Computed values

[r²SCAN] tetragonal NbAu4Zn (P4/mmm): bare intraband plasma frequency ħω_p = 6.65 eV, minimum Drude plasma frequency over polarization directions = 5.17 eV, lowest-energy plasmon = 11.62 eV, −ε1/ε2 at 633 nm = 0.66, solar absorptance αs (opaque) = 30 %, VLT (10 nm film) = 30 %
[r²SCAN with HSE06 band edges] monoclinic ZrO2 (P21/c), B on Zr's site, in the growth that favours it most: defect formation energy with EF halfway between the VBM and CBM = 1.48 eV
[r²SCAN] orthorhombic KV2O4(IO3)3 (Ima2): atomic volume = 15.1 A^3/atom [measured: volume 15.30 Å³/atom (293 K, diffraction)]
[r²SCAN] tetragonal Rb2YbNb2O7 (I4/mmm): imaginary part of the dielectric constant due to interband transitions at 0.5 eV = 1.1, imaginary part of the dielectric constant due to interband transitions at 0.75 eV = 1.3, imaginary part of the dielectric constant due to interband transitions at 1 eV = 0.90, imaginary part of the dielectric constant due to interband transitions at 1.25 eV = 0.65, imaginary part of the dielectric constant due to interband transitions at 1.5 eV = 0.41, imaginary part of the dielectric constant due to interband transitions at 2 eV = 0.53
[r²SCAN] monoclinic NaGaH3BP2O10 (C2/c), (1 0 -1) surface, terminated by a half layer of O over P, HO, O, a half layer of O and O: height of occupied surface states above the valence-band maximum (VBM) = 1.62 eV, isotropic surface stress f (tensile positive) = 0.2 N/m
[r²SCAN+U] orthorhombic Ni3V2O8 (Cmce), 600 K: cubic anharmonic force as a percentage of the harmonic force at classical thermal displacements = 21, percentage contribution of four-phonon processes to the scattering of heat-carrying phonons = 7, percent of lattice heat conduction due to interband phonon tunneling = 11
[r²SCAN] rhombohedral LaAgFe2O6 (R32), (01-15) surface: surface formation energy = 0.93 J/m2
[DD-RSH-CAM] orthorhombic SrLaInO4 (Pca21), Sr vacancy (remark: further charges may be stable): (3+/2+) CTL above the VBM = 1.65 eV, (3+/2+) CTL below the CBM = 3.86 eV, (2+/1−) CTL above the VBM = 1.68 eV, (2+/1−) CTL below the CBM = 3.84 eV, (1−/2−) CTL above the VBM = 2.10 eV, (1−/2−) CTL below the CBM = 3.42 eV
[HSE06] orthorhombic MnGe7O16 (Cmmm): calculated Eg^SOC = 3.21 eV, formation energy with respect to competing phases = 1 meV/atom
[r²SCAN] HfNb3Ru4 (Pmmm): ρλ product along the least favorable axis = 16.9 ×10⁻¹⁶ Ω m², spin polarization of the current = 6 %
[PET-OMat-S (machine-learned potential)] orthorhombic Mg2Zn3S4Se (Imm2): frequency of the lowest Γ-point optical mode (negative values denote imaginary frequencies) = 51.56 cm^-1, directionally averaged lattice thermal conductivity κL at 300 K = 10.35 W m-1 K-1, average κL at 300 K (isotopically pure) = 10.71 W m-1 K-1
[r²SCAN] orthorhombic Ca4PdZn3 (Pmm2): imaginary part of the dielectric constant due to interband transitions at 3 eV = 3.9, imaginary part of the dielectric constant due to interband transitions at 5 eV = 3.3